Calculated properties

With r²SCAN, we obtain for Rb2PbCd2Se4 (C2/m) (+1% uniaxial strain along [010]) an a-axis lattice constant of 16.59 Å, a unit-cell parameter b of 4.447 Å, a unit-cell parameter c of 8.214 Å, a ρ of 5.338 g/cm3, a mean nearest-neighbour distance of 2.886 Å and a shortest Cd–neighbor distance in the first coordination shell of 2.583 Å. Calculations on Co2Cu5Al (Pmm2) with r²SCAN yield an a-axis lattice constant of 2.601 Å, a unit-cell parameter b of 3.517 Å, a unit-cell parameter c of 10.25 Å, a ρ of 8.191 g/cm3, a mean nearest-neighbour distance of 2.524 Å and an average distance from Cu to its 12 nearest neighbors of 2.547 Å. Measurements on V2C (Pbcn) find a = 4.567, b = 5.744, c = 5.026 Å (diffraction, on the paper's own axes). Calculations on divanadium carbide (Pbcn) with HSE06+D3 yield an a-axis lattice constant of 4.391 Å, a unit-cell parameter b of 5.688 Å and a unit-cell parameter c of 4.877 Å. In experiments on Fe2Ge3 (P-4c2), a = 5.599, c = 8.953 Å (single crystal, 298 K, single-crystal X-ray diffraction). With OFR2, we obtain for Fe2Ge3 (P-4c2) an a-axis lattice constant of 5.469 Å and a unit-cell parameter c of 8.876 Å. With r²SCAN, we obtain for Hg3SSe2 (P3m1) (at 4 GPa) an a-axis lattice constant of 4.212 Å, a unit-cell parameter c of 20.76 Å, a ρ of 8.244 g/cm3, a mean nearest-neighbour distance of 2.575 Å, a shortest Hg–neighbor distance in the first coordination shell of 2.516 Å and a largest Hg–ligand distance in the first coordination shell of 2.635 Å. Calculations on BaTiV2O8 (C2/m) with HSE06 yield an a-axis lattice constant of 8.906 Å, a unit-cell parameter b of 5.551 Å, a unit-cell parameter c of 7.540 Å, a ρ of 3.701 g/cm3, a mean nearest-neighbour distance of 1.793 Å and a lattice parameter β (conventional cell) of 92.38 degrees. Calculations on KZn4(BO3)3 (P2/c) with HSE06 yield an a-axis lattice constant of 6.952 Å, a unit-cell parameter b of 5.004 Å, a unit-cell parameter c of 12.711 Å and a β angle of 93.86 degrees. Experimentally, Pt2Ge (P-62m) has a = 6.68, c = 3.53 Å (Fe2P type). With r²SCAN, we obtain for Fe2P-type Pt2Ge (P-62m) an a-axis lattice constant of 6.724 Å and a unit-cell parameter c of 3.558 Å. With r²SCAN, we obtain for Ga4PAs2Bi (P-4m2) an a-axis lattice constant of 4.081 Å, a unit-cell parameter c of 11.59 Å, a ρ of 5.751 g/cm3, a mean nearest-neighbour distance of 2.475 Å and an average distance from Bi to its 4 nearest neighbors of 2.660 Å. With r²SCAN, we obtain for GeSi5 (Imm2) (-2.25% uniaxial strain along [010]) an a-axis lattice constant of 3.877 Å, a unit-cell parameter b of 11.35 Å, a unit-cell parameter c of 5.513 Å, a ρ of 2.917 g/cm3, a mean nearest-neighbour distance of 2.342 Å and a shortest Ge–neighbor distance in the first coordination shell of 2.383 Å. With HSE06, we obtain for RbKMg2BiSb (Aem2) an a-axis lattice constant of 9.783 Å, a unit-cell parameter b of 9.782 Å, a unit-cell parameter c of 17.10 Å, a ρ of 4.091 g/cm3 and a mean nearest-neighbour distance of 3.191 Å. With r²SCAN, we obtain for Ru3RhPt2 (P3m1) an a-axis lattice constant of 2.718 Å and a unit-cell parameter c of 13.30 Å. With r²SCAN, we obtain for Ag_Ni in Y12Ni6Sn (Im-3) (1 in 12) an a-axis lattice constant of 9.770 Å, a doped-site bond distance d_avg, averaged over the 7 nearest neighbours of 2.888 Å and a lattice volume change on a per-atom basis of 1.243 %. With r²SCAN, we obtain for ZrPd2Ag (P4/mmm) an a-axis lattice constant of 3.446 Å, a unit-cell parameter c of 5.790 Å, a ρ of 9.947 g/cm3, a mean nearest-neighbour distance of 2.834 Å and a minimum interatomic distance of 2.833 Å. Calculations on Zn_Al (site 1 of 2) in Cu5Al (P3m1) (16.7% Zn) with r²SCAN yield an a-axis lattice constant of 2.602 Å, a unit-cell parameter c of 24.63 Å, a doped-site bond distance d_avg, averaged over the 12 nearest neighbours of 2.587 Å and a lattice volume change on a per-atom basis of -0.312 %. With r²SCAN, we obtain for Ge2Si (P-3m1) (-0.75% biaxial strain in the (0001) plane) an a-axis lattice constant of 3.923 Å, a unit-cell parameter c of 9.702 Å, a ρ of 4.451 g/cm3, a mean nearest-neighbour distance of 2.403 Å, a shortest Ge–neighbor distance in the first coordination shell of 2.403 Å and a largest Ge–ligand distance in the first coordination shell of 2.445 Å. Calculations on Bi2GaSbTe6 (Pm) (Pm order with 30% unlike pairs) with r2SCAN+rVV10 yield an a-axis lattice constant of 7.431 Å, a unit-cell parameter b of 4.237 Å, a unit-cell parameter c of 10.60 Å, a ρ of 6.991 g/cm3 and a mean nearest-neighbour distance of 2.932 Å. Calculations on NiPd2Sn4 (Cm) with r²SCAN yield an a-axis lattice constant of 12.63 Å, a unit-cell parameter b of 4.171 Å, a unit-cell parameter c of 5.412 Å, a ρ of 8.983 g/cm3, a mean nearest-neighbour distance of 2.688 Å and a lattice parameter β (conventional cell) of 104.5 degrees. With r²SCAN, we obtain for Sr3GeO5 (P-43m) an a-axis lattice constant of 5.303 Å, a ρ of 4.625 g/cm3 and a mean nearest-neighbour distance of 2.112 Å. Measurements on BaO (Fm-3m) find a = 5.53 Å (rock salt) and a density of 5.992 g/cm³ (cubic, single crystal, 298 K). Calculations on B1 barium oxide with HSE06 yield an a-axis lattice constant of 5.531 Å, a ρ of 6.018 g/cm3, a mean nearest-neighbour distance of 2.766 Å and an average distance from Ba to its 6 nearest neighbors of 2.766 Å. When TlTaS3 (Pnma) is measured, a = 9.228, b = 3.503, c = 14.209 Å (diffraction, on the paper's own axes). With LAK, we obtain for TlTaS3 (Pnma) an a-axis lattice constant of 9.543 Å, a unit-cell parameter b of 3.573 Å and a unit-cell parameter c of 14.797 Å. Calculations on Pb4GeTe5 (I4) with r²SCAN yield an a-axis lattice constant of 10.16 Å, a unit-cell parameter c of 6.519 Å, a ρ of 7.590 g/cm3 and a mean nearest-neighbour distance of 3.044 Å. Experimentally, MoRh3 (P63/mmc) has a = 5.456, c = 4.35 Å (ε, MgCd3 type). Calculations on Ni3Sn-type MoRh3 with r²SCAN yield an a-axis lattice constant of 5.461 Å, a unit-cell parameter c of 4.336 Å, a ρ of 12.00 g/cm3 and a mean nearest-neighbour distance of 2.680 Å. With r²SCAN, we obtain for Co_Ni in Y2NiN2 (I4/mmm) (1 in 5) an a-axis lattice constant of 3.453 Å, a unit-cell parameter c of 12.00 Å, a doped-site bond distance d_avg, averaged over the 2 nearest neighbours of 1.815 Å and a lattice volume change on a per-atom basis of 0.296 %.